## TiFe2 (MgZn2 type (C14), P63/mmc, 12 atoms per cell)
Experimental results
unit cell volume: 153.5 Å³, or 12.79 Å³ per atom

## NiF2 (P42/mnm, 6 atoms per cell, diffraction)
Experimental results
unit cell volume: 66.69 Å³, or 11.12 Å³ per atom

## MgRh2O4 (spinel, Fd-3m, 56 atoms per cell)
Experimental results
unit cell volume: 620.7 Å³, or 11.08 Å³ per atom

## LaCrS3 (Pnma, Z = 4)
Experimental results
unit cell volume: 404.2 Å³, or 20.21 Å³ per atom

## Sc3RuC4 (C2/m, 32 atoms per cell, 293 K, diffraction)
Experimental results
unit cell volume: 367.9 Å³, or 11.50 Å³ per atom

## Ba4Y2Cu6O13 (Pmmm, Z = 1, diffraction)
Experimental results
unit cell volume: 350.5 Å³, or 14.02 Å³ per atom

## HfNi5B2O10 (Pnma, 72 atoms per cell, diffraction)
Experimental results
unit cell volume: 704.1 Å³, or 9.78 Å³ per atom

## DyMn2Si2 (ThCr2Si2 type, I4/mmm, Z = 2, powder, X-ray diffraction)
Experimental results
unit cell volume: 160.9 Å³, or 16.09 Å³ per atom

## Ce2Ni2Mg (P4/mbm, 10 atoms per cell, X-ray diffraction)
Experimental results
unit cell volume: 217.4 Å³, or 21.74 Å³ per atom

## Ba2ZnGe2S6O (P-421m, 24 atoms per cell, diffraction)
Experimental results
unit cell volume: 598.9 Å³, or 24.96 Å³ per atom

## Cu3As (I-43d, Z = 16, diffraction)
Experimental results
unit cell volume: 890 Å³, or 13.91 Å³ per atom

## Sm3Ga5O12 (garnet, Ia-3d, 160 atoms per cell, single crystal, 298 K)
Experimental results
unit cell volume: 1924 Å³, or 12.03 Å³ per atom

## CsNiCl3 (P63/mmc, Z = 2, 295 K, powder X-ray diffraction)
Experimental results
unit cell volume: 263.9 Å³, or 26.39 Å³ per atom

## LiTaO3 (R3c, hexagonal axes, 30 atoms per cell, 293 K, diffraction)
Experimental results
unit cell volume: 317.1 Å³, or 10.57 Å³ per atom

## LaNiBN (P4/nmm, Z = 2)
Experimental results
unit cell volume: 105 Å³, or 13.13 Å³ per atom

## C8H7CdFO6 (P-1, 46 atoms per cell, 294 K, diffraction)
Experimental results
unit cell volume: 471.9 Å³, or 10.26 Å³ per atom